| Compound | Space group | Case | Method | Remark | Result | expt. |
|---|---|---|---|---|---|---|
| La3Tl | Pm-3m | - | r2SCAN meta-GGA | - | formation energy -0.32 eV per atom | - |
| CsGeO6Br | P312 | - | MACE-MPA-0 (machine-learned potential) | - | formation energy -0.79 eV per atom | - |
| AuScO2(11-20) surface | R-3m | AuScO2 termination above AuScO2, from the bulk band edges | HSE06 hybrid DFT | - | valence band maximum below the vacuum level 4.76 eV | - |
| MnPt3O6 | Cmmm | at 600 K | r2SCAN+U | - | median MFP of heat-carrying phonons 61 nm; median group speed of heat-conducting phonon modes 2.9 km/s; thermal-conductivity-weighted median phonon lifetime 16 ps | - |
| W3Se2Te4 | P-6m2 | constrained to the V3Se2Te4 lattice | HISS | - | theoretical energy band gap 0.40 eV | - |
| Nb7Ga24Bi | P4/mmm | - | r2SCAN meta-GGA | - | formation energy -0.17 eV per atom | - |
| La2GeO4(CO3) | P-1 | - | r2SCAN meta-GGA | - | average volume per atom 13.4 Å^3/atom | - |
| LaMnSi | P4/nmm | - | vdW-DF-cx | - | D(E) averaged from about 0.2 eV below to about 0.2 eV above EF 0.669 states/eV per atom; degree of spin polarisation around EF -53.37 %; largest local spin magnetic moment μ_spin 2.073 μ_B | ordered moment 3.27 μB (powder, for Mn, 1.4 K, neutron diffraction) |
| Ti2PbN | R-3m | - | r2SCAN meta-GGA | - | theoretical energy band gap 0.00 eV | - |
| Li2InGaO4 | I-4 | 3 GPa | HSE06 hybrid DFT | - | theoretical energy band gap 4.00 eV | - |
| MgRh4Zn2Si | P4/mmm | - | r2SCAN meta-GGA | - | G 95.2 GPa; modulus of elasticity 245 GPa; ν 0.29; mass density 9.28 g cm⁻³; incompressibility K 189 GPa; universal anisotropy factor AU 0.07 | - |
| BaF3 | Pmmn | - | r2SCAN meta-GGA | - | B0 59 GPa | - |
| Na6InF12 | R-3 | - | HSE06 hybrid DFT | - | max abs(m) in F atomic spheres 0.49 μ_B | - |
| luzonite-type In0.75Ga0.25As | P-43m | - | GW (G₀W₀@HSE06) | - | theoretical smallest direct gap 0.69 eV; Z_VBM 0.76; quasiparticle renormalization factor Z at the CBM 0.78; theoretical fundamental gap including spin–orbit effects 0.58 eV; theoretical minimum vertical band gap in the presence of SOC 0.58 eV | In0.75Ga0.25As (alloy, F-43m): band gap 0.57 eV (12 K, band-to-band photoluminescence peak); In0.75Ga0.25As (alloy, F-43m): band gap 0.57 eV (13 K, photoluminescence) |
| PbSnS2 | R-3m | neutral Pb antisite on the S site (next to 6 Pb), 32-atom host supercell | DFT (PBEsol) | doubtful | total spin magnetic moment of the cell 0.375 μ_B; largest local spin magnetic moment μ_spin 0.049 μ_B | - |
| Lu2Mo2C3 | C2/m | - | SevenNet-l3i5 (machine-learned potential) | - | formation energy -0.44 eV per atom | - |
| FeCoIr2 | P4/mmm | - | r2SCAN meta-GGA | - | interband part of Im ε(ω) at a photon energy of 0.5 eV 103; interband part of Im ε(ω) at a photon energy of 0.75 eV 89; interband part of Im ε(ω) at a photon energy of 1 eV 68; interband part of Im ε(ω) at a photon energy of 1.25 eV 54; interband part of Im ε(ω) at a photon energy of 1.5 eV 56; interband part of Im ε(ω) at a photon energy of 2 eV 48 | - |
| GeNb3S6 | P63/mcm | hole carriers | r2SCAN with spin–orbit coupling | The undoped crystal's own electrons and holes change the coefficient by 10 μV/K or more up to 10²¹ per cm³ at 300 K, up to 10²¹ at 600 K and up to 10²¹ at 900 K, and the second set's often at heavier doping and lower temperature too. Those values hang on the overlap, and on giving electrons and holes the same relaxation time. r2SCAN can close a real gap. HSE06 gives these bands no gap | max. power factor/τ (T = 300 K) 1.9 ×10¹⁰ W/(m K² s); max. power factor/τ (T = 600 K) 7.4 ×10¹⁰ W/(m K² s); max. power factor/τ (T = 900 K) 15 ×10¹⁰ W/(m K² s) | - |
| TaV5Mo6 | Immm | - | r2SCAN meta-GGA | - | ρλ along the worst axis 8.11 ×10⁻¹⁶ Ω m² | - |
| La2RhZn | P21/m | - | r2SCAN meta-GGA | - | average Bader charge of La 1.20 e; average Bader charge of Rh -1.57 e; average Bader charge of Zn -0.82 e | - |
| Mn5Rh | Cmmm | - | r2SCAN meta-GGA | - | N(EF) 0.52 per eV per atom | - |
| Ta3TiSi4 | Cmc21 | - | HSE06 hybrid DFT | - | D(E) averaged from about 0.4 eV below to about 0.4 eV above EF 0.393 states/eV per atom; mixing enthalpy with respect to Pnma TiSi and Pnma TaSi -16.15 meV atom⁻¹ | - |
| Ba2NiPt4Ge3 | P-4m2 | - | r2SCAN meta-GGA | - | number of 4s electrons per germanium atom in filled states 1.6; occupied Ge 4s band centre relative to EF -8.81 eV; number of 4p electrons per germanium atom in filled states 3.0; occupied Ge 4p band centre relative to EF -3.56 eV | - |
| KNa3WO5 | C2/m | - | r2SCAN meta-GGA | - | G 26.0 GPa; modulus of elasticity 67.2 GPa; ν 0.30; mass density 4.22 g cm⁻³; incompressibility K 54.7 GPa; universal anisotropy factor AU 1.2 | - |
| Li2NbF6 | P312 | - | DFT (PBEsol) | - | average volume per atom 11.3 Å^3/atom | Li2NbF6 (P-31m): volume 10.95 Å³/atom (diffraction) |
| Tl2AgBiCl6 | Fm-3m | - | PET-OMAD-S (machine-learned potential) | - | lowest zone-center optical phonon frequency (negative if imaginary) -68.64 cm⁻¹ | - |
| Eu2GeO5 | C2/c | - | r2SCAN meta-GGA | - | hull distance 24 meV atom⁻¹; cohesive energy 5.51 eV per atom; mass density 6.35 g cm⁻³ | - |
| Pt2Mo-type VNi2 | Immm | at 300 K | r2SCAN meta-GGA | metallic, and in good metals electrons carry most of the heat; the lattice part leaves out scattering by electrons, so may be too high | electronic thermal conductivity from the Wiedemann–Franz law at 300 K 51 W m⁻¹ K⁻¹; lattice thermal conductivity 31 W m⁻¹ K⁻¹; monoisotopic lattice thermal conductivity 34 W m⁻¹ K⁻¹; κL at 100 nm grain size 24 W m⁻¹ K⁻¹; lattice thermal diffusivity (D_lat) 9.0 mm²/s; CV 3.41 MJ/(m³ K); heat-capacity-weighted anharmonic linewidth (% of frequency) 0.49 | - |
| TaWB2 | Amm2 | - | r2SCAN meta-GGA | - | CIELAB lightness L* 77; a* (CIELAB colour) 0.00; colour coordinate b* 5; CIE 1976 a,b chroma 5 | - |
| tetragonal STO | - | Ba substitutional on Sr, 1-in-8 replacement | DD-r2SCANH | - | theoretical largest energy gap near the Fermi level 3.802 eV; theoretical energy of the lowest unoccupied state relative to the highest occupied state 3.802 eV | undoped SrTiO3 (perovskite, I4/mcm): band gap 3.22 eV (single crystal, 8 K, photoluminescence) |
| Cd4MnSeS4 | I-4 | - | r2SCAN+rVV10 shifted to the HSE06 gap | - | theoretical onset–gap separation (E_onset − E_gap) 0.03 eV; direct absorption edge (α = 10 μm⁻¹) 3.47 eV; α_direct at λ = 589 nm 0.00 per μm; ideal solar cell efficiency for a 0.5 μm thick absorber with direct absorption only 17.2 % | - |
| Sr2Pd4Zn3Ga | P-4m2 | - | r2SCAN meta-GGA | - | interband part of Im ε(ω) at a photon energy of 3 eV 6.7; interband part of Im ε(ω) at a photon energy of 5 eV 3.8 | - |